| Compound | Space group | System | Theory | Remark | Result | experiment |
|---|---|---|---|---|---|---|
| rhombohedral ScNbC2 | R-3m, no. 166 | - | linear response in r2SCAN | - | e-ph coupling parameter λ from the r²SCAN meta-GGA 0.29 | - |
| orthorhombic Pd8Cu2S | Immm, no. 71 | - | DFT-r2SCAN | - | mean Bader effective charge QB of Pd -0.04 e; mean Bader effective charge QB of Cu 0.28 e; mean Bader effective charge QB of S -0.25 e | - |
| Sr2AgIn3 | Cm | - | DFT-r2SCAN | - | average Bader volume per Sr atom 21.2 Å3; average Bader volume per Ag atom 30.1 Å3; average Bader volume per In atom 33.2 Å3 | - |
| Ag2Au4Zn3 | C2/m | - | DFT-r2SCAN | - | real part ε1 of the complex permittivity for 633 nm light -17; optical dielectric constant (imaginary part, 633 nm) 8.0 | - |
| SrLaO4 | Cm | +2.25% biaxial strain in the (100) plane, other dimensions held | DFT-HSE06 | - | min. optical phonon freq. at Γ (imag. as negative) -177.4 cm-1 | - |
| monoclinic TlSn5Br12 | C2/m, no. 12 | 119Sn Mössbauer spectrum | r2SCAN+rVV10 | - | average Mössbauer isomer shift (IS) referenced to CaSnO3 or SnO2 4.01 mm/s | - |
| orthorhombic Cu2CdSiS4 | Pmn21, no. 31 | Li(Cd), at the allowed chemical potentials that minimize its formation energy | r2SCAN with HSE06 band edges | - | E_form at the VBM (q = 0) 0.82 eV; E_form at the VBM (q = -1) 0.95 eV | - |
| monoclinic BiSeCl | P21/m, no. 11 | - | SevenNet-0+D3(BJ) (machine-learned potential) | without LO-TO splitting | highest optical phonon frequency at Γ 173 cm-1 | - |
| triclinic Mg2PtSn2 | P-1, no. 2 | - | DFT-r2SCAN | - | calculated E_gap 0.0 eV | - |
| rhombohedral Rb2U3SnS8 | R3m, no. 160 | - | r2SCAN+rVV10 | - | Nv at 300 K 5.4e+20 cm^-3; energy separation to the next valence band of the same spin 0.00 eV; splitting between the highest spin-up and highest spin-down valence states 1.24 eV | - |
| Mg3Ni4Al | P4/mmm | - | DFT-r2SCAN | - | mean Bader effective charge QB of Mg 1.56 e; mean Bader effective charge QB of Ni -1.63 e; mean Bader effective charge QB of Al 1.85 e | - |
| orthorhombic CsPrCdTe3 | Cmcm, no. 63 | - | HSE06+D3 | 4f levels left out | calculated E_gap 2.0 eV | - |
| cubic V6RhNi | Pm-3, no. 200 | - | DFT (LDA) | - | density of states within about 0.2 eV of the Fermi energy 0.985 states/eV per atom | - |
| MoFeP | P21/m | - | DFT-r2SCAN | - | total magnetic moment per atom 0.0 Bohr magnetons per atom | - |
| orthorhombic CaSbO2I | Cmcm, no. 63 | - | DFT-r2SCAN | - | hole effective mass along the a axis 0.84 m₀; hole mass parallel to the c-axis 1.5 m₀; m*h,b 2.3 m₀ | - |
| CuHg2GaS4 | I-4 | - | DFT-HSE06 | - | total magnetic moment per atom 0.0 Bohr magnetons per atom | - |
| tetragonal Ti2Cr2N3 | I4/mmm, no. 139 | - | SOGGA | - | atomic volume 9 Å^3/atom | - |
| MnB4 | P21/c | - | PBE0 | - | bulk modulus B0 292 GPa | bulk modulus = 254 GPa (monoclinic, Peierls-distorted, synchrotron powder X-ray diffraction in diamond anvil cell) |
| BeSe | P63/mmc | - | DFT-r2SCAN | - | total magnetic moment per atom 0.0 Bohr magnetons per atom | - |
| rhombohedral La3YS6 | R-3, no. 148 | - | r2SCAN+rVV10 and r2SCAN | - | average LO phonon energy 38 meV | - |
| tetragonal ZrV2Ru3 | P4/mmm, no. 123 | - | DFT-r2SCAN | - | small-sphere absorption in water over the 400–700 nm range 6.5 μm²/μm³; small-sphere absorption in water over the 700–1350 nm range 3.3 μm²/μm³ | - |
| monoclinic BaBiAlS4 | P21/m, no. 11 | - | r2SCAN + SOC | - | intrinsic carrier concentration ni at T = 900 K 5.8e+15 cm^-3 | - |
| Co(NO3)2·2H2O | P21/c | - | DFT-HSE06 | - | calculated E_gap 4.3 eV | - |
| hexagonal Tb3CuSiSe7 | P63, no. 173 | - | DFT-r2SCAN | - | m*_DOS (electrons) 1.1 m₀; effective conduction band density of states (300 K) 2.8e+19 cm^-3; energy separation to the next conduction band 0.46 eV; valence-band hole effective mass 1.0 m₀; effective hole mass for density of states calculations 1.9 m₀; Nv at 300 K 6.5e+19 cm^-3 | - |